r2SCAN run on face-centered cubic lead finished: relative spread of the superconducting gap = 40 %, London length λL = 34 nm, coherence length in the superconducting state = 91 nm, renormalized Sommerfeld coefficient γ0(1 + λep) = 3.1 mJ/(K² mol of formula units), sum of the spin-up and spin-down DOS at the Fermi energy = 0.49 per eV per atom, ωp = 9.4 eV; vs measured: Sommerfeld coefficient = 2.98 mJ/(mol K²) (calorimetry), plasma energy = 7.36 eV (Drude fit by eye to infrared optical constants)